Computed values

| Formula | Symmetry | Case | measured | Theory | Result |
|---|---|---|---|---|---|
| LiAl2(OH)6Cl | P63/mcm | - | - | r2SCAN+rVV10 | first moment of the normalized lithium partial phonon density of states 377 cm⁻¹; first moment of the normalized aluminum partial phonon density of states 438 cm⁻¹; first moment of the normalized oxygen partial phonon density of states 499 cm⁻¹; first moment of the normalized hydrogen partial phonon density of states 1649 cm⁻¹; first moment of the normalized chlorine partial phonon density of states 116 cm⁻¹ |
| hexagonal Zn$_{3}$N$_{2}$ | P6$_{3}$/mmc, no. 194 | - | Zn3N2 (cubic anti-bixbyite, Ia-3): optical gap = 1.31 eV (film, optical transmittance and reflectance) | HSE12 | calculated E$_{g}$^dir 0.972 eV |
| hexagonal Al$_{2}$O$_{3}$ | P6$_{1}$, no. 169 | - | Al2O3 (phase not stated): bulk modulus = 254 GPa (approximate) | DFT-r2SCAN | bulk modulus B 90 GPa |
| V3Ru4Ni | I4/mmm | (100) surface, 8.4 Å film | - | DFT-PBEsol | WF 4.89 eV |
| tetragonal FeGa$_{3}$ | P4$_{2}$/mnm, no. 136 | - | - | DFT-r2SCAN | m$_{e}$* 1.40 m_e |
| hexagonal CaMg$_{6}$In$_{4}$ | P-6m2, no. 187 | - | - | DFT-r2SCAN | ρλ along the worst axis 22.8 ×10⁻¹⁶ Ω m² |
| Ra2FeNpO6 | I4/mmm | - | - | r2SCAN+U | μ_Fe 3.38 Bohr magnetons; μ_Np 1.15 Bohr magnetons |
| monoclinic In$_{2}$O$_{3}$ | C2/m, no. 12 | - | In2O3 (R-3c): volume = 12.61 Å³/atom (diffraction) | DFT-PBEsol | atomic volume 13.2 Å³/atom |
| tetragonal MgNb$_{2}$Rh$_{3}$ | P4/mmm, no. 123 | - | - | DFT-r2SCAN | out-of-plane (c-axis) ρλ product 10.43 10⁻¹⁶ Ω m² |
| cubic LaCr$_{2}$Al$_{20}$ | Fd-3m, no. 227 | - | - | r2SCAN + SOC | Cr orbital moment for magnetization along the a axis -0.007 Bohr magnetons |
| SrYAuSi3 | Fmmm | - | - | DFT-r2SCAN | Sr 4d partial density of states at the Fermi level per eV per Sr atom 0.43; Y 4d partial density of states at the Fermi level per eV per Y atom 0.96; Au 5d partial density of states at the Fermi level per eV per Au atom 0.083; Si 3p partial density of states at the Fermi level per eV per Si atom 0.16 |
| tetragonal Ca$_{2}$Rh$_{4}$GeSb$_{3}$ | P-4m2, no. 115 | 121Sb Mössbauer effect | - | DFT-r2SCAN | average Mössbauer isomer shift (IS) referenced to InSb 1.94 mm/s |
| triclinic C$_{32}$H$_{40}$N$_{2}$O$_{4}$ | P1, no. 1 | - | - | r2SCAN+rVV10 | energy above the hull (EAH) 119 meV/atom; atomisation energy per atom 4.82 eV per atom; density 1.32 g/cm³ |
| orthorhombic Ti$_{2}$Ru$_{3}$Ge | Cmmm, no. 65 | - | - | DFT-r2SCAN | E$_{form}$ -0.73 eV per atom |
| tetragonal BaLa$_{5}$In$_{2}$ | P4/mmm, no. 123 | spin-orbit: if heavy | - | linear response in r2SCAN | r2SCAN electron-phonon coupling constant λ including any spin-orbit correction 2.83 |
| ReNi5 | P-62m | - | - | PET-OMat-S (machine-learned potential) | lowest optical-branch frequency at the BZ center (negative for an imaginary mode) 139.1 cm⁻¹ |